{"compound": "As–P–Se glass (16 at.% As, 5 at.% P and 79 at.% Se)", "method": "r2SCAN+rVV10", "remark": "a learned potential made the glass; this method failed its lab check; its conductivities tend to be low", "Allen-Feldman thermal conductivity (600 K) [W/(m K)]": 0.136}
{"compound": "C4H6Cl2N2OV", "space_group": "P-1", "method": "r2SCAN+rVV10", "hole mass (at 17° from [10−1]) [m_e]": 8.5, "hole mass (at 22° from the normal to the ac plane) [m_e]": 12}
{"compound": "MgZn2MnS4", "space_group": "I-42m", "method": "r2SCAN", "nearest neighbours (Zn–S) [Å]": 2.35, "nearest neighbours (Mn–S) [Å]": 2.41, "nearest neighbours (Mg–S) [Å]": 2.44}
{"compound": "CsCl-type ScRh", "method": "r2SCAN", "wavelength (dip in reflectance) [nm]": 420, "reflectance (dip in reflectance) [%]": 27}
{"compound": "Zr₆AgSb₂", "space_group": "No. 189", "method": "r2SCAN", "states at Fermi level with spin-orbit coupling [per eV per atom]": 0.75}
{"compound": "SC16 gallium(III) arsenide", "system": "T/K = 300", "method": "r2SCAN", "median free path (heat carriers) [nm]": 180, "median speed (heat carriers) [km/s]": 2.6, "median lifetime (heat carriers) [ps]": 69}
{"compound": "Ta₂WBe₂", "space_group": "No. 127", "method": "r2SCAN", "interband ε2 (3 eV)": 17, "interband ε2 (5 eV)": 12}
{"compound": "Cd₅SSeTe₃", "space_group": "No. 160", "system": "R3m ordering, 29% unlike pairs", "method": "TM", "remark": "doubtful: it includes the strain energy of another functional's geometry", "energy relative to the R3m order with 14% unlike pairs [meV/atom]": 1.324}
{"compound": "rhombohedral aluminum trifluoride", "method": "r2SCAN", "volume [Å³ per atom]": 10.7, "experiment": "volume 10.90 Å³/atom (diffraction)"}
{"compound": "MnHf(AsO₄)₂", "space_group": "No. 119", "method": "r2SCAN+U", "rms displacement along one axis at 298 K (Mn) [Å]": 0.076, "rms displacement along one axis at 298 K (Hf) [Å]": 0.058, "rms displacement along one axis at 298 K (As) [Å]": 0.061, "rms displacement along one axis at 298 K (O) [Å]": 0.088}
{"compound": "α-aluminium oxide", "system": "La_Al-Hf_Al associate", "method": "HSE06", "transition level above valence band (+2/+1) [eV]": 0.45, "transition level below conduction band (+2/+1) [eV]": 7.65, "transition level above valence band (+1/0) [eV]": 6.62, "transition level below conduction band (+1/0) [eV]": 1.48, "transition level above valence band (0/-1) [eV]": 7.36, "transition level below conduction band (0/-1) [eV]": 0.74}
{"compound": "Co₂Si/Si(100), with Ga segregation", "method": "r2SCAN with HSE06 band edges", "remark": "this method failed its lab check", "electron barrier [eV]": 0.53, "hole barrier [eV]": 0.59}